Simulation summary

Crystal & Symmetry & System & experiment & Method & Remark & Result \\
\hline
Hf1.25Sc3.75Ge4 & Pnma & random alloy & - & DFT (r2SCAN) & - & V/N 20 A^3/atom \\
Ag2Sc2TiS6 & P-31m & holes & - & r2SCAN + spin-orbit coupling & The undoped crystal's own electrons and holes change the coefficient by 10 μV/K or more up to 10¹⁸ per cm³ at 600 K and up to 10¹⁹ at 900 K, and the second set's often at heavier doping and lower temperature too. Those values hang on the gap, and on giving electrons and holes the same relaxation time. r2SCAN usually makes a gap too narrow. HSE06 gives these bands a gap of 1.23 eV & thermopower S with 1e+18 carriers/cm³ at 300 K 493 μV K⁻¹; thermopower S with 1e+19 carriers/cm³ at 300 K 308 μV K⁻¹; thermopower S with 1e+20 carriers/cm³ at 300 K 180 μV K⁻¹; thermopower S with 1e+21 carriers/cm³ at 300 K 64 μV K⁻¹ \\
SrPdSi3 & #107 & (100)-oriented surface, film thickness 6.4 Å & - & DFT (r2SCAN) & - & surface energy σ 0.9 J m⁻² \\
BaCrSbO6 & #149 & - & - & r2SCAN+U & - & barium 5p occupation number per atom 5.9; mean energy of the filled barium 5p states measured from the valence band edge -10.43 eV; chromium 3d occupation number per atom 3.8; mean energy of the filled chromium 3d states measured from the valence band edge -3.48 eV; antimony 5s occupation number per atom 0.7; mean energy of the filled antimony 5s states measured from the valence band edge -7.57 eV \\
orthorhombic iron tetraboride & - & - & bulk modulus 252 GPa (orthorhombic Pnnm, 300 K, single crystal X-ray diffraction in diamond anvil cell) & DFT (r2SCAN) & - & modulus of rigidity 206 GPa; E 497 GPa; Poisson's ratio 0.21; theoretical density 4.63 g cm⁻³; B 274 GPa; A_U 0.44 \\
Ca3Pa2PuAs6 & #12 & - & - & r2SCAN+rVV10 & - & spontaneous magnetization 0.22 T; spin polarization P at the Fermi energy 84 % \\
potassium tetraperoxovanadate(V) & #121 & - & - & DFT (r2SCAN) & - & energy separation between the two highest valence bands 0.16 eV \\
amorphous Si20Te27S53 & - & - & - & DFT (r2SCAN) & a learned potential made the glass & static relative permittivity 10.036 \\
Hf2Nb2Fe4Ge3Si4 & #139 & - & - & PBEsol+DMFT at 600 K with a fixed double counting & - & spectral weight on magnetic ions normalised to the total at the poorer edge of the DMFT energy gap, assigned 0 if there is no gap or a broad band sets it 0.00 % \\
W2Cr3Fe & #166 & - & - & DFT (r2SCAN) & - & stiffness coefficient c11 421 GPa; stiffness coefficient c12 229 GPa; stiffness coefficient c13 184 GPa; stiffness coefficient c33 440 GPa; stiffness coefficient c44 99.5 GPa; stiffness coefficient c14 16.0 GPa \\
YNi2Cu3 & #191 & - & - & DFT (r2SCAN) & - & bulk resistivity at room temperature 10 μΩ-cm \\
YTlSSe & #187 & ε = -3.6% along [0001], all other strain components zero & - & hybrid DFT (HSE06) & - & lowest zone-center optical phonon frequency (negative if imaginary) 37.60 cm^-1 \\
SrAu5Al3 & Cmcm & - & - & DFT (r2SCAN) & - & ħω_p (intraband, unscreened) 4.31 eV; minimum Drude plasma frequency over polarization directions 3.77 eV; quasi-static Q_LSPR (−ε_1/ε_2) at 633 nm 0.67; α_s (opaque sample) 33 %; visible transmittance T_vis at a film thickness of 10 nm 27 %; spectral width of the hyperbolic regime 0.00 eV \\
monoclinic Ba2BiTaO6 & - & Ru_Ta, substitution level 1/4 & - & r2SCAN+rVV10 & - & net spin magnetic moment per cell 3 Bohr magnetons; largest atomic spin magnetic moment 1.822 Bohr magnetons \\
MgRuZn3 & #10 & - & - & DFT (r2SCAN) & - & E_form -0.1 eV atom⁻¹ \\
In3AlSb4 & #121 & O_Sb & - & r2SCAN+rVV10 with HSE06 band edges & - & (1+/1−) thermodynamic transition level above the valence band edge 0.32 eV; (1+/1−) thermodynamic transition level below the conduction band edge 0.51 eV \\